Simulation summary

Task: estimate the DFT-LDA result for cubic NbSi26C27 (F-43m) (remark: doubtful).
Answer: largest spin moment on one atom 0.000 μB

Task: estimate the hybrid DFT (HSE06) result for rutile VO2 (+2% uniaxial strain along [110]).
Answer: largest spin moment on one atom 0.890 μB, energy relative to the unstrained cell 5.635 meV/atom and uniaxial stress, positive in tension 9.072 GPa

Task: estimate the DFT (r2SCAN) result for a (010)-oriented monoclinic Gd2Si2O7 surface (P21/c) (11.0 Å film).
Answer: largest spin moment on one atom 6.919 μB

Q: What does DFT (PBEsol) give for trigonal InZnVF6 (P312) (spins alternating (0001) planes)?
A: The largest spin moment on one atom is 1.513 μB and the energy relative to the ferromagnetic start is 6.64 meV per V atom.

Q: What does hybrid DFT (HSE06) give for Li2CrF4 (C2/m)?
A: The largest spin moment on one atom is 3.722 μB.

Q: What does BEEF-vdW give for monoclinic CoFBr (P21/m)?
A: The largest spin moment on one atom is 2.594 μB.

Q: What does DFT (PBEsol) give for tetragonal Ti5Co4Al (P4/mmm)?
A: The largest spin moment on one atom is 0.557 μB.

Experimentally, NiTa2O6 (P42/mnm) has an ordered moment of 1.93 μB (for Ni, at 2 K, by neutron diffraction, on a powder).
Task: estimate the r2SCAN+rVV10 result for tetragonal NiTa2O6 (P42/mnm).
Answer: largest spin moment on one atom 1.690 μB

Q: What does HLE16 give for a (010)-oriented double perovskite Ca2NiWO6 surface (11.0 Å film)?
A: The largest spin moment on one atom is 1.491 μB.

Q: What does rev-vdW-DF2 give for an atomically thin sheet of monoclinic VPt2S3Se3 (Cm) (2 layers) (remark: doubtful: the smearing may have much effect on the result)?
A: The largest spin moment on one atom is 1.126 μB.

Q: What does r2SCAN+SOC give for triclinic MnC18N5H16O4 (P-1) (+1.5% uniaxial strain along [001])?
A: The largest spin moment on one atom is 3.643 μB and the largest orbital moment on one atom, in size is 0.016 μB.

Q: What does DFT (r2SCAN) give for rhombohedral RbCrSe2 (R-3m) (on the lattice of CsCrSe2)?
A: The largest spin moment on one atom is 2.995 μB.